Computed values

According to DFT (PBEsol), MgScPdNi (space group F-43m) has a mean atomic volume of 15.6 A^3/atom.
At the DFT (r2SCAN) level, Nb5Ir4Zn (space group P4/mmm) shows a bulk modulus B of 235 GPa.
At the HSE06+SOC level, AgGa5Te8 (space group C2) shows an intrinsic S at T = 300 K along the principal axis with the smallest σ of -472 μV K⁻¹, an intrinsic S at T = 600 K along the principal axis with the smallest σ of -251 μV K⁻¹ and an intrinsic S at T = 900 K along the principal axis with the smallest σ of -178 μV K⁻¹.
At the DFT (r2SCAN) level, WRhPt (space group Imm2) shows a mean Bader charge on tungsten atoms of 1.06 e, a mean Bader charge on rhodium atoms of -0.36 e and a mean Bader charge on platinum atoms of -0.71 e.
According to DFT (r2SCAN), LiAlO2 (space group P63/mmc) has a mean atomic volume of 9.7 A^3/atom. Experimentally, LiAlO2 (P41212) has a volume of 10.43 Å³/atom (345 K, diffraction).
At the DFT (r2SCAN) level, the (101) surface of kesterite Cu2ZnSiS4 (space group I-4) shows a surface energy σ of 0.53 J/m^2.
At the DFT (r2SCAN) level, La4Al6O15 (space group C2/c) shows a ΔH_f of -3.44 eV/atom.
At the DFT (LDA) level, Sr2Ir (space group Fm-3m) shows a near-Fermi-level density of states (DOS, window half-width ≈ 0.4 eV) of 0.680 states/eV per atom.
At the r²SCAN+rVV10 level, Hg2AsBr (space group Pmma) shows a 4p orbital population per Br atom (occupied states) of 5.7 and a VBM-referenced center of mass of the occupied Br 4p partial DOS of -1.79 eV.
According to DFT (r2SCAN), Cu6TaO8 (space group I422) has a ΔH_f of -1.16 eV/atom.
According to DFT (r2SCAN), the (100) surface of Cs3AlO3 (space group P2_1/c) (Cs termination above O) has an average surface stress (f_xx + f_yy)/2 (positive in tension) of 0.2 N/m.
According to r²SCAN+SOC, Fr2RbTaTe4 (space group I-42m) has a spin-orbit split-off energy of 0.39 eV, a magnitude of the valence-band spin splitting of 0.00 meV, a conduction-band spin splitting of 2 meV and a spin-splitting parameter α of the conduction band of 0.09 eV Å.
At the DFT (r2SCAN) level, La3GdHf4O14 (space group R-3m) shows a shortest Hf–O bond length of 2.08 Å, a shortest Gd–O bond length of 2.24 Å and a shortest La–O bond length of 2.35 Å.
According to DFT (PBEsol), Sr2ZnO2I2 (space group C2/m) has a Θ_D (elastic) of 208.0 K.
At the r²SCAN+rVV10 level, Cs2Li12Te7 (space group P-3) shows a shortest Li–Te bond length of 2.72 Å and a shortest Cs–Te bond length of 3.74 Å.
According to DFT (PBEsol), Pd9CuSn2 (space group P4/mmm) has a ΔH_f of -0.35 eV/atom.